crystal, space group, case, experimental value, method, remark, result
BiNiO(AsO4), P-1, (100) surface, -, "HSE06, as a correction to r²SCAN+U+rVV10", -, surface ionisation energy by HSE06 6.48 eV; surface electron affinity by HSE06 at the most stable face 2.12 eV
rock salt CaSe, Fm-3m, (100) facet, CaSe (Fm-3m): surface electron affinity = 2.32 eV (temperature dependence of conductivity and thermionic emission), "HSE06, as a correction to r²SCAN+rVV10", -, surface ionisation energy by HSE06 5.20 eV; surface electron affinity by HSE06 at the most stable face 2.34 eV
Ba2SrTeO6, C2/m, (11-1) facet, -, "HSE06, as a correction to r²SCAN+rVV10", from the mean of two faces 0.7 eV apart; about 1.3 eV less on a face of like energy, surface ionisation energy by HSE06 5.60 eV; surface electron affinity by HSE06 0.18 eV
SrSiF6, Fm-3m, (100) facet, -, "HSE06, as a correction to r²SCAN+rVV10", about 0.9 eV less on a face of like energy, surface ionisation energy by HSE06 10.73 eV; surface electron affinity by HSE06 at the most stable face 1.37 eV
ScHI2, P63/mmc, (0001) facet, -, "HSE06, as a correction to r²SCAN+rVV10", -, surface ionisation energy by HSE06 5.76 eV; surface electron affinity by HSE06 2.97 eV
wurtzite BeTe, -, (10-10) facet, -, "HSE06, as a correction to r²SCAN", -, surface ionisation energy by HSE06 5.56 eV; surface electron affinity by HSE06 2.65 eV
scheelite-type LuVO4, I41/a, (001) facet, -, "HSE06, as a correction to r²SCAN+rVV10", -, surface ionisation energy by HSE06 8.47 eV; surface electron affinity by HSE06 4.29 eV
NbO2F, Cc, (010) surface, -, "HSE06, as a correction to r²SCAN+rVV10", a learned potential puts a cut that couldn't be used 0.06 J/m² lower, surface ionisation energy by HSE06 9.45 eV; surface electron affinity by HSE06 5.41 eV
PrCdAsO, P4/nmm, (102) surface, -, "HSE06, as a correction to r²SCAN+rVV10", 4f levels left out, surface ionisation energy by HSE06 4.24 eV; surface electron affinity by HSE06 at the most stable face 2.35 eV
LiGe2N3, Cmc21, (110) surface, -, "HSE06, as a correction to r²SCAN+rVV10", about 0.4 eV more on a face of like energy, surface ionisation energy by HSE06 6.50 eV; surface electron affinity by HSE06 at the most stable face 2.09 eV